Computed values

r²SCAN run on TiCo4Pt in F-43m (remark: doubtful) finished: second-order elastic constant C44 = 83.60 GPa, max. atomic spin moment ms = 1.887 Bohr magnetons, Poisson's ratio from the Hill-averaged bulk and shear moduli = 0.330, aggregate compressional wave velocity VP = 5.411 km s⁻¹, polycrystalline transverse sound velocity = 2.724 km s⁻¹, elastic Debye temperature θD = 393.6 K
MACE-MPA-0 (machine-learned potential) run on Hf2PdAl3 in R-3m, rhombohedral finished: second-order elastic constant C44 = 81.17 GPa, Poisson's ratio from the Hill-averaged bulk and shear moduli = 0.252, aggregate compressional wave velocity VP = 5.269 km s⁻¹, polycrystalline transverse sound velocity = 3.035 km s⁻¹, elastic Debye temperature θD = 388.7 K
PET-OMat-S (machine-learned potential) run on CsRbZn2P2 in P-3m1, trigonal finished: second-order elastic constant C44 = 11.33 GPa, Poisson's ratio from the Hill-averaged bulk and shear moduli = 0.239, aggregate compressional wave velocity VP = 3.898 km s⁻¹, polycrystalline transverse sound velocity = 2.283 km s⁻¹, elastic Debye temperature θD = 247.9 K
GGA-PBEsol run on Rb2NbSeBr5 in I4mm, tetragonal finished: second-order elastic constant C44 = 7.88 GPa, frequency of the highest optical mode at Γ in the computed cell = 336.8 1/cm, Poisson's ratio from the Hill-averaged bulk and shear moduli = 0.291, aggregate compressional wave velocity VP = 2.269 km s⁻¹, polycrystalline transverse sound velocity = 1.231 km s⁻¹, elastic Debye temperature θD = 129.4 K
GGA-PBEsol run on Hg5Se4Te in R3m, rhombohedral finished: second-order elastic constant C44 = 12.10 GPa, Poisson's ratio from the Hill-averaged bulk and shear moduli = 0.371, aggregate compressional wave velocity VP = 2.900 km s⁻¹, polycrystalline transverse sound velocity = 1.315 km s⁻¹, elastic Debye temperature θD = 142.2 K
Stillinger-Weber (force field) run on ZnHgSe2 in P-4m2, tetragonal finished: second-order elastic constant C44 = 24.33 GPa, Poisson's ratio from the Hill-averaged bulk and shear moduli = 0.329, aggregate compressional wave velocity VP = 3.568 km s⁻¹, polycrystalline transverse sound velocity = 1.802 km s⁻¹, elastic Debye temperature θD = 204.8 K
PET-OMat-S (machine-learned potential) run on In2BiS in P4/mmm, tetragonal finished: second-order elastic constant C44 = 13.11 GPa, Poisson's ratio from the Hill-averaged bulk and shear moduli = 0.320, aggregate compressional wave velocity VP = 3.297 km s⁻¹, polycrystalline transverse sound velocity = 1.696 km s⁻¹, elastic Debye temperature θD = 186.9 K
PET-OMat-S+D3(BJ) (machine-learned potential) run on AgHg2GaSe4 in I-42m, tetragonal finished: second-order elastic constant C44 = 20.83 GPa, Poisson's ratio from the Hill-averaged bulk and shear moduli = 0.376, aggregate compressional wave velocity VP = 3.210 km s⁻¹, polycrystalline transverse sound velocity = 1.433 km s⁻¹, elastic Debye temperature θD = 160.3 K
MACE-MPA-0 (machine-learned potential) run on anti-CdI2-type tantalum hemicarbide finished: second-order elastic constant C44 = 105.1 GPa, Poisson's ratio from the Hill-averaged bulk and shear moduli = 0.308, aggregate compressional wave velocity VP = 5.597 km s⁻¹, polycrystalline transverse sound velocity = 2.948 km s⁻¹, elastic Debye temperature θD = 408.9 K
PET-OMAD-S (machine-learned potential) run on ZnIn2SnN4 in I-4 finished: second-order elastic constant C44 = 81.63 GPa, Poisson's ratio from the Hill-averaged bulk and shear moduli = 0.318, aggregate compressional wave velocity VP = 5.598 km s⁻¹, polycrystalline transverse sound velocity = 2.895 km s⁻¹, elastic Debye temperature θD = 396.1 K
SevenNet-l3i5 (machine-learned potential) run on HfTa2SiC3 in R3m, rhombohedral finished: second-order elastic constant C44 = 47.92 GPa, Poisson's ratio from the Hill-averaged bulk and shear moduli = 0.335, aggregate compressional wave velocity VP = 5.169 km s⁻¹, polycrystalline transverse sound velocity = 2.578 km s⁻¹, elastic Debye temperature θD = 374.6 K
r²SCAN run on hexagonal lutetium oxide finished: second-order elastic constant C44 = 90.80 GPa, Poisson's ratio from the Hill-averaged bulk and shear moduli = 0.365, aggregate compressional wave velocity VP = 4.718 km s⁻¹, polycrystalline transverse sound velocity = 2.178 km s⁻¹, elastic Debye temperature θD = 313.3 K; vs experiment: Lu2O3 (Ia-3): Poisson's ratio = 0.287 (polycrystal, 95.7% dense, 293 K, sonic resonance); Lu2O3 (Mn2O3 type, Ia-3): longitudinal speed of sound = 5.073 km/s (polycrystal, 293 K, 96% dense, resonance), transverse speed of sound = 2.772 km/s (polycrystal, 293 K, 96% dense, resonance), Debye temperature = 376.1 K (polycrystal, 293 K, from elastic constants, 96% dense)